DFT results

Crystal, Symmetry, System, measured, Functional, Remark, Result
LuRbCs2F6, No. 14, -, -, r²SCAN, -, static k value 8.6
Cs2TeF6, No. 160, -, -, HSE, -, theoretical minimum direct band gap 5.84 eV
Ga3Sr3SiGe2H3, No. 146, -, -, r²SCAN, -, theoretical band-gap energy 0.72 eV
CsCl-type CuPd, -, -1% [110] uniaxial strain, unstrained CuPd (Pm-3m): volume 13.34 Å³/atom (diffraction), LDA, -, V/N 12.6 Å^3/atom
antimony(III) chloride (SbCl3), No. 148, -, -, r²SCAN+D4, -, V/N 34.7 Å^3/atom
InPd2Au, No. 164, -, -, r²SCAN, -, C33 251.4 GPa; C44 53.53 GPa; polycrystalline Poisson's ratio ν (Hill average) 0.409; longitudinal wave velocity of the polycrystalline aggregate 3.564 km/s; S-wave velocity of the polycrystalline material 1.400 km/s; Debye temperature from elastic constants 182.8 K
Rh3MgTe6, No. 163, -, -, r²SCAN, -, ΔEf -0.54 eV/atom
GaBe2CuS4, No. 82, -, -, r²SCAN, without LO-TO splitting, highest Γ-point phonon frequency 560 cm⁻¹
indium antimonate (InSbO4), No. 14, -, "InSbO4 (tetragonal, P42/mnm): density 6.89 g/cm³ (calculated from lattice parameters)", GGA-PBE, -, mass density 6.53 g/cm³; crystal binding energy relative to isolated atoms 4.37 eV/atom
scheelite-type barium molybdate, No. 88, -, "optical gap 4.3 eV (scheelite, powder, solid-state synthesis at 900 C, crystallite size 154 nm, UV-Vis absorption), density 4.975 g/cm³ (scheelite)", HSE, -, theoretical minimum direct band gap 5.73 eV; mass density 4.88 g/cm³; ΔE vs. competing phases -145 meV atom⁻¹
Na2VO3, Pnma, -, -, r²SCAN+U, -, ΔEf -2.28 eV/atom
AlCsS2, No. 122, -, -, GGA-PBE, -, mass density 3.19 g/cm³; ΔE vs. competing phases 100 meV atom⁻¹; crystal binding energy relative to isolated atoms 3.82 eV/atom
Hf3NiH4, P4/mmm, -, -, r²SCAN, -, magnetic moment per atom 0.00 μB per atom
MoNbSr2O6, No. 87, -, -, HSE06+D3, -, theoretical minimum direct band gap 1.69 eV; mass density 6.07 g/cm³
low cristobalite (silicon dioxide), -, "(0 0 1) surface, t_film = 15.8 Å", SiO2 (phase not stated): surface electron affinity 0.9 eV, GGA-PBEsol, -, E_vac − E_CBM 4.28 eV
Zr2TaB6, R-3m, -, -, PET-OMAD-S (machine-learned potential), -, B0 230 GPa
Co2Ag3F7, No. 2, -, -, r²SCAN+U, -, ΔEf -1.73 eV/atom
SnHfO3, No. 160, -, -, r²SCAN, -, V/N 14.4 Å^3/atom
Hf2TiS6, C2/m, "sheet, 2 layers", -, rev-vdW-DF2, -, cleavage energy 0.35 J m⁻²
LuB3O6, No. 72, -, -, r²SCAN+rVV10, -, mass density 5.35 g/cm³; ΔE vs. competing phases 39 meV atom⁻¹; crystal binding energy relative to isolated atoms 7.04 eV/atom
cubic cadmium telluride, -, start: HSE06, "band gap 1.44 eV (β, 300 K)", GW (G0W0@HSE06), -, theoretical band-gap energy 1.91 eV
c-boron arsenide, -, under 5 GPa pressure, "BAs (zinc blende, F-43m) at ambient pressure: smallest direct gap 4.12 eV (300 K, spectroscopic ellipsometry)", HSE06@PBE, -, theoretical minimum vertical band gap 4.142 eV
barium monoaluminate (BaAl2O4), No. 146, -, -, r²SCAN, -, ε∞ 2.75; wavenumber of the lowest optical phonon at the Γ point -48 cm⁻¹; wavenumber of the highest vibrational mode at the Brillouin zone center with TO–LO splitting 994 cm⁻¹
AuTlF6, No. 92, -, -, r²SCAN+rVV10, -, magnetic moment per atom 0.00 μB per atom
ZnCdMg2O4, No. 99, -, -, GGA-PBEsol, -, lowest q = 0 optical phonon frequency ν_opt (minus sign if imaginary) 92.41 cm⁻¹; mean electronic dielectric constant ε∞ 4.550
HgCu2PbS4, No. 121, -, -, HSE, -, V/N 22.2 Å^3/atom
padmaite (BiPdSe), -, -, "Debye temperature 186 K (calorimetric, low-temperature heat capacity)", PET-OMAD-S (machine-learned potential), -, longitudinal wave velocity of the polycrystalline aggregate 3.619 km/s; S-wave velocity of the polycrystalline material 1.752 km/s; Debye temperature from elastic constants 209.0 K
CoAgKTe2, No. 66, -, -, r²SCAN+rVV10, -, mass density 5.48 g/cm³; ΔE vs. competing phases 60 meV atom⁻¹; crystal binding energy relative to isolated atoms 3.26 eV/atom
ZnPdLiGe, No. 216, -, -, r²SCAN, -, ΔEf -0.35 eV/atom
LiCuNi2O4, P-1, -, -, r²SCAN, -, magnetic moment per atom 0.00 μB per atom
NbLiN2, No. 62, -, -, HSE, -, theoretical minimum direct band gap 2.11 eV
RuPrSi2, No. 11, -, -, GGA-PBE, -, mass density 6.56 g/cm³; ΔE vs. competing phases -22 meV atom⁻¹; total density of states (TDOS) at EF 0.43 per eV per atom